Task: estimate the QSGW result for Se (space group C2221) (-3% uniaxial strain along [010]).
Answer: computed band gap 1.89 eV
As measured, unstrained Se (grey selenium) has a band gap of 1.8 eV (300 K).

Q: What does r²SCAN+rVV10 give for K₂TeBr₂Cl₄ (space group I4/m, tetragonal)?
A: The computed band gap is 2.50 eV.

Task: estimate the HSE06 hybrid DFT result for AcHS (space group P6₃/mmc, hexagonal).
Answer: computed band gap 3.40 eV

Task: estimate the r²SCAN+SOC result for Ti2HfMo2 (space group R-3m) (on the lattice of Ti2TaMo2).
Answer: computed band gap 0.00 eV

Q: What does rev-vdW-DF2 give for HfZrTiSe₆ (space group Cm, monoclinic) (+1% uniaxial deformation along [100])?
A: The computed band gap is 0.00 eV.

Q: What does HSE06+D3 give for C₅H₄As₂O₃Se₂ (space group P1̄, triclinic) (at p = 2 GPa)?
A: The computed band gap is 2.12 eV.

Task: estimate the vdW-DF-C09 result for Pd₉AgBi₂ (space group P4/mmm, tetragonal) (at p = 4 GPa).
Answer: computed band gap 0.00 eV

Q: What does HSE06 hybrid DFT give for Ag₆OF₄ (space group Cc, monoclinic)?
A: The computed band gap is 1.05 eV.

Q: What does HSE06 hybrid DFT give for orthorhombic AgCNS (space group Pnnm) (-1% uniaxial strain along [001])?
A: The computed band gap is 3.59 eV.
As measured, AgCNS (C2/c) has a band gap of 3.4 eV (powder, nanostructure, diffuse reflectance).

Task: estimate the HSE06 hybrid DFT result for CaF2-type PtGa₂ (-1% uniaxial deformation along [001]).
Answer: computed band gap 0.00 eV
Measurements on unstrained PtGa2 (CaF2 type, Fm-3m) find a band gap of 0 eV (a metal, no gap).

Task: estimate the M06-2X result for Al₆As₅Sb (space group P3m1, trigonal) (with the lattice vectors of Ga₆As₅Sb).
Answer: computed band gap 3.37 eV

Task: estimate the PBEsol+D3(BJ)+SOC result for Cu2Al2SeS3 (space group Pm).
Answer: computed band gap 2.54 eV

Q: What does r2SCAN meta-GGA give for V4WRu3 (space group Pmmm)?
A: The computed band gap is 0.00 eV.

Task: estimate the HSE06 hybrid DFT result for a (100) surface slab of RhCo₂Pt (thickness of about 7 Å, with substitution of the outermost Co by Ni).
Answer: computed band gap 0.00 eV

Task: estimate the r2SCAN meta-GGA result for TaCo₆Ga₅ (space group Cmmm, orthorhombic).
Answer: computed band gap 0.00 eV

Q: What does HSE06 hybrid DFT give for La2Si2O7 (space group P1)?
A: The computed band gap is 6.16 eV.

Task: estimate the HSE06 hybrid DFT result for the Hf₄Sb₂AsP(112̄0) surface (space group P3̄m1, trigonal) (5.7-Å-thick slab).
Answer: computed band gap 0.00 eV

Q: What does HSE06 hybrid DFT give for RbH3Cl4 (space group R-3c)?
A: The computed band gap is 7.01 eV.

Q: What does HISS give for CdHgSeTe (space group Pmc2₁, orthorhombic)?
A: The computed band gap is 0.98 eV.

Q: What does r2SCAN meta-GGA give for FePd₂Pt₃ (space group Cmmm, orthorhombic)?
A: The computed band gap is 0.00 eV.

Task: estimate the HSE06 hybrid DFT result for Rb₂Cu₃ZnF₁₂ (space group R3̄m, rhombohedral).
Answer: computed band gap 0.00 eV

Task: estimate the LC-ωPBE result for In₆NP₄As (space group R3, rhombohedral).
Answer: computed band gap 5.11 eV

Task: estimate the HSE06 hybrid DFT result for 2H-BaNiO3 (space group P63/mmc).
Answer: computed band gap 3.25 eV

Task: estimate the HSE06 hybrid DFT result for Nb₂WO₈ (space group Cm, monoclinic).
Answer: computed band gap 3.11 eV

Q: What does HSE06 hybrid DFT give for CaHg₄F₁₀ (space group I4/m, tetragonal)?
A: The computed band gap is 3.52 eV.

Q: What does HSE06 hybrid DFT give for Na₂Cu(SeO₄)₂ (space group P1̄, triclinic)?
A: The computed band gap is 4.15 eV.

Q: What does r2SCAN meta-GGA give for MgPt₂Si₂ (space group P2₁/m, monoclinic)?
A: The computed band gap is 0.00 eV.

Task: estimate the HSE06 hybrid DFT result for Ag₃PS₃ (space group R3c, rhombohedral).
Answer: computed band gap 2.12 eV

Q: What does HSE06 hybrid DFT give for KAgCl₃ (space group R3̄c, rhombohedral) (+1.6% biaxial strain parallel to (0001))?
A: The computed band gap is 0.00 eV.

Task: estimate the HSE06 hybrid DFT result for LiCuRuF₆ (space group Pc, monoclinic).
Answer: computed band gap 2.17 eV

Task: estimate the r2SCAN meta-GGA result for thallium gallium telluride (TlGaTe₂) (space group I4/mcm, tetragonal).
Answer: computed band gap 0.88 eV
Experiment gives it a band gap of 1.2 eV (indirect).

Task: estimate the HSE06 hybrid DFT result for CdIn2GeP4 (space group I-42m).
Answer: computed band gap 1.52 eV